| formula | symmetry | case | observed | theory | remark | energy of formation [eV per atom] |
|---|---|---|---|---|---|---|
| Y4NO3 | Pm-3m | - | - | r2SCAN meta-GGA | - | -2.8 |
| AgH₄WNSe₄ | I4̄, No. 82 | - | - | r²SCAN+D3(BJ) | - | -0.4 |
| KHf3N4 | R-3m | - | - | r2SCAN meta-GGA | - | -1.7 |
| ZnAl2O4 spinel | Fd-3m | - | formation enthalpy = -2067 kJ/mol (cubic) | r2SCAN meta-GGA | - | -2.9 |
| CoRh3O8 | R-3m | - | - | HSE06 hybrid DFT | doubtful: it includes the strain energy of another functional's geometry | -0.5 |
| Ti7C6 | P-1 | - | - | r2SCAN meta-GGA | - | -1.0 |
| HgGeSe | P3m1, No. 156 | - | - | rev-vdW-DF2 | - | -0.1 |
| La2Ni4ZnSi3 | P-4m2 | - | - | r2SCAN meta-GGA | - | -0.7 |
| zirconium boride Zr₅B₄ | R3̄m, No. 166 | - | - | MACE-MPA-0 (machine-learned potential) | - | -0.4 |
| ordered Mg₀.₈Zn₀.₂Rh | P4/mmm, No. 123 | - | - | r2SCAN meta-GGA | - | -0.5 |
| Bi4S2SeTe3 | Imm2 | - | - | MACE-MPA-0 (machine-learned potential) | - | -0.1 |
| Ag₂ZnSiS₄ | I4̄, No. 82 | - | - | r²SCAN+rVV10 | - | -0.6 |
| Ni-Ag-Pb compound Ni₂AgPb | P4/mmm, No. 123 | - | - | RPA@r²SCAN | doubtful: it includes the strain energy of another functional's geometry | 0.2 |
| actinium vanadium nitride Ac₃V₂N₆ | I4/mmm, No. 139 | - | - | r2SCAN meta-GGA | - | -1.4 |
| KH₂PO₄ (potassium dihydrogen phosphate) | P2/c, No. 13 | - | KH2PO4 (I-42d): formation enthalpy = -1568 kJ/mol (298.15 K, National Bureau of Standards evaluation) | r2SCAN meta-GGA | - | -1.9 |
| thallium yttrium uranium telluride Tl₃Y₃UTe₈ | R3̄m, No. 166 | - | - | r²SCAN+rVV10 | - | -1.2 |
| AlInSi2S6 | P312 | - | - | rev-vdW-DF2 | - | -0.8 |
| potassium indium protactinium chloride KIn₂PaCl₈ | P2/m, No. 10 | - | - | r²SCAN+rVV10 | - | -1.8 |
| Y-Nb-Fe compound YNb₃Fe₈ | P3m1, No. 156 | - | - | r2SCAN meta-GGA | - | 0.0 |
| Pb3O4 | P42/mbc | - | formation enthalpy = -171.7 kcal/mol, or -1.064 eV/atom (red lead, 298 K) | AM05 | doubtful: it includes the strain energy of another functional's geometry | -1.0 |
| cubic barium zirconate | Pm3̄m, No. 221 | - | formation enthalpy = -1780 kJ/mol, or -3.689 eV/atom (298 K, Barin's thermochemical tables) | r2SCAN meta-GGA | - | -3.6 |
| defect chalcopyrite mercury gallium selenide | - | - | - | r²SCAN+rVV10 | - | -0.6 |
| cubic ruthenium diselenide | - | - | formation enthalpy = -175.3 kJ/mol (298 K) | GGA-PBEsol | - | -0.5 |
| Mg3Ir3Ga2B | P-62m | - | - | r2SCAN meta-GGA | - | -0.5 |
| Y-Sc-Au-Cd compound YScAu₂Cd₂ | P4/mmm, No. 123 | superlattice with 1/1 periodicity | - | GGA-PBEsol | - | -0.6 |
| UGeSe | I4/mmm, No. 139 | - | - | MACE-MPA-0 (machine-learned potential) | - | -0.8 |
| TaW7 | P4/mmm | - | - | BEEF-vdW | - | -0.1 |
| cesium copper iridium iodide Cs₂CuIrI₆ | Fm3̄m, No. 225 | - | - | GGA-PBEsol | - | -0.8 |
| VW2N3 | Cm | - | - | GGA-PBEsol | - | -0.7 |
| GdZn | Pm-3m | - | - | r2SCAN meta-GGA | - | -0.3 |
| Ti2GaC MAX phase | P63/mmc | - | - | r2SCAN meta-GGA | - | -0.9 |
| Zr-Mo-Sn compound Zr₈MoSn₂ | Immm, No. 71 | - | - | r2SCAN meta-GGA | - | -0.2 |